Calculated properties

compound  space group  case  theory  remark  result  measured
Fe11O12  P-1  -  r2SCAN+U  -  specific heat cv at 298 K 0.588 J g⁻¹ K⁻¹  -
Ga2Al3PSb4  R3m  -  TASK  -  theoretical energy band gap 1.08 eV  -
RuSbAs  Pmn21  -  r2SCAN with spin–orbit coupling  The undoped crystal's own electrons and holes change the coefficient by 10 μV/K or more up to 10¹⁹ per cm³ at 600 K and up to 10²⁰ at 900 K, and the second set's often at heavier doping and lower temperature too. Those values hang on the gap, and on giving electrons and holes the same relaxation time. r2SCAN usually makes a gap too narrow. HSE06 gives these bands a gap of 0.72 eV  intrinsic S at room temperature (DOS scattering model) -34 μV K⁻¹; intrinsic S at T = 600 K (DOS scattering model) -136 μV K⁻¹; intrinsic S at T = 900 K (DOS scattering model) -141 μV K⁻¹  -
CrFeO2Br2  Pmm2  -  HSE  -  magnitude of the largest Fe magnetic moment within atomic spheres 3.93 Bohr magnetons; magnitude of the largest Cr magnetic moment within atomic spheres 2.48 Bohr magnetons; magnitude of the largest O magnetic moment within atomic spheres 0.21 Bohr magnetons; magnitude of the largest Br magnetic moment within atomic spheres 0.20 Bohr magnetons  -
ScRuSn4  I4/mcm  -  r²SCAN  -  mean imaginary dielectric constant ε₂ due to interband transitions at wavelengths of 800 to 2500 nm 35  -
TiSi3C4  R3m  -  PET-MAD-S 1.6 (machine-learned potential)  -  lowest optical phonon frequency at Γ (imaginary shown as negative) 136.4 cm^-1; direction-averaged lattice contribution to the thermal conductivity at room temperature 175.6 W/m·K; lattice thermal conductivity perpendicular to the c axis at room temperature 222.6 W/m·K; κl,avg (300 K, no isotope scattering) 201.6 W/m·K  -
ordered HfCuSiAs0.5P0.5  P4mm  -  PET-OMat-S (machine-learned potential)  -  lowest optical phonon frequency at Γ (imaginary shown as negative) 79.46 cm^-1  -
Ga4Au2Sc3  C2/m  (001) slab, 7.3 Å slab  r2SCAN+SOC  doubtful: it includes the strain energy of another functional's geometry  surface energy γ 1.16 J m⁻²  -
BaSb3  C2/m  -  HSE06 with spin–orbit coupling  -  Seebeck coefficient S of the undoped material at room temperature along the principal axis of lowest conductivity 1 μV K⁻¹; Seebeck coefficient S of the undoped material at 600 K along the principal axis of lowest conductivity -28 μV K⁻¹; Seebeck coefficient S of the undoped material at 900 K along the principal axis of lowest conductivity -55 μV K⁻¹  -
LaMgAuGa  F-43m  197Au Mössbauer spectrum  r²SCAN  -  gold quadrupole splitting Δ 0.00 mm/s  -
AlGa2PSe3  Cm  -  PET-MAD-S 1.6 (machine-learned potential)  -  atomic volume 23.6 Å³/atom  -
Zn2YbSb2  P-3m1  -  r2SCAN+rVV10  -  DOS-weighted average of E − EF over occupied Sb 5s states -10.21 eV; number of electrons in occupied 5p states per Sb atom 4.3; DOS-weighted average of E − EF over occupied Sb 5p states -3.31 eV  -
Cu2PdSc6  Immm  -  r²SCAN  -  number of electrons in occupied 3d states per Sc atom 1.9; DOS-weighted average of E − EF over occupied Sc 3d states -1.33 eV; number of electrons in occupied 4d states per Pd atom 9.3; DOS-weighted average of E − EF over occupied Pd 4d states -3.61 eV; number of electrons in occupied 3d states per Cu atom 9.7; DOS-weighted average of E − EF over occupied Cu 3d states -3.59 eV  -
NiCa6As2  P-62m  (10-10) slab, 13.6 Å slab  GGA-PBEsol  -  N(E) within ~0.2 eV of EF 0.511 states/eV per atom  -
CePbLi2Se4  P2/m  -  r²SCAN  -  hole effective mass mh* at 18° from the (001) normal 0.49 m0; effective hole mass parallel to b 0.87 m0; effective mass of holes at 18° to the a-axis 4.4 m0  -
Na3As-type sodium antimonide  -  -  r2SCAN+rVV10  -  stiffness coefficient c11 48.1 GPa; stiffness coefficient c12 15.6 GPa; stiffness coefficient c13 4.3 GPa; stiffness coefficient c33 52.3 GPa; stiffness coefficient c44 9.6 GPa  -
C10H6Cl2N2S2  P-1  -  HSE06+D3  -  atomic volume 13.0 Å³/atom  volume = 12.72 Å³/atom (153 K, diffraction)
NaSbP2S6  P21/c  -  r²SCAN  -  theoretical Eg^dir (with SOC) 2.38 eV  -
GeSiON2  Cm  -  HSE  -  theoretical direct gap Eg^dir 5.26 eV  -
Y2Ag2Zn3  C2/m  -  r²SCAN  -  incompressibility 80 GPa  -
Cs3FeSe3  Cmce  -  r2SCAN+rVV10  has imaginary modes  phonon ω_min (imaginary modes negative) -9 cm^-1; highest phonon frequency ω_max 280 cm^-1; zone-center wavenumber νLO of the highest longitudinal mode 280 cm^-1  -
GaNiV  P-6m2  substitutional Pb impurity at the Ga site (Pb_Ga), substituted fraction x = 1/12  vdW-DF-C09  doubtful: it includes the strain energy of another functional's geometry  energy of substitution 2.41 eV  -
CrV3B4  Pmm2  -  r²SCAN  -  imaginary part of the interband dielectric function at 0.5 eV 52; imaginary part of the interband dielectric function at 0.75 eV 39; imaginary part of the interband dielectric function at 1 eV 38; imaginary part of the interband dielectric function at 1.25 eV 36; imaginary part of the interband dielectric function at 1.5 eV 31; imaginary part of the interband dielectric function at 2 eV 21  -
CeCrS3  Pnma  -  r²SCAN  -  principal EFG component Vzz at the Cr site -2.48 ×10²¹ V/m²; Cr quadrupolar asymmetry parameter ηQ 0.54; abs(CQ) for Cr 8.99 MHz; Cr NQR frequency ν_NQR (highest line) 4.71 MHz  -
MgTeO4  P21/c  -  r²SCAN  -  incompressibility 148 GPa  -
PtNb2Se4S2  C2/m  -  r2SCAN+rVV10  -  incompressibility 42 GPa  -
melt-quenched amorphous In0.4Zn0.37Zr0.23Ox  -  -  r2SCAN+rVV10  a learned potential made the glass; this method failed its lab check; its conductivities tend to be low  Allen-Feldman thermal conductivity at 600 K 0.934 W/m·K  -
Mo2InTlO8  Pnma  -  r²SCAN  -  average Bader volume per Tl atom 30.1 Å^3; average Bader volume per In atom 11.5 Å^3; average Bader volume per Mo atom 11.0 Å^3; average Bader volume per O atom 16.7 Å^3  -
scheelite hafnium germanate  -  -  HSE06+BSE  -  Eb^exc of the direct-exciton ground state 0.438 eV; spectral position of the lowest-energy bright exciton 5.855 eV; onset of the high-absorption region (α ≥ 10/μm) 5.707 eV; reflectivity R(λ = 589 nm) 12.77 %; real part of the complex refractive index at 589 nm 2.112  -
C4H10F4GeS2  P21/c  at 4.5 GPa  SevenNet-0+D3(BJ) (machine-learned potential)  -  lowest optical phonon frequency at Γ (imaginary shown as negative) 35.54 cm^-1  -
scandium(III) sulfide (Sc2S3)  R-3  -  r²SCAN  -  effective mass of electrons in the (001) plane 1.0 m0; electron effective mass along c 2.5 m0  -
TaCo2As2  P-3m1  -  GGA-PBEsol  -  theoretical energy band gap 0.00 eV  -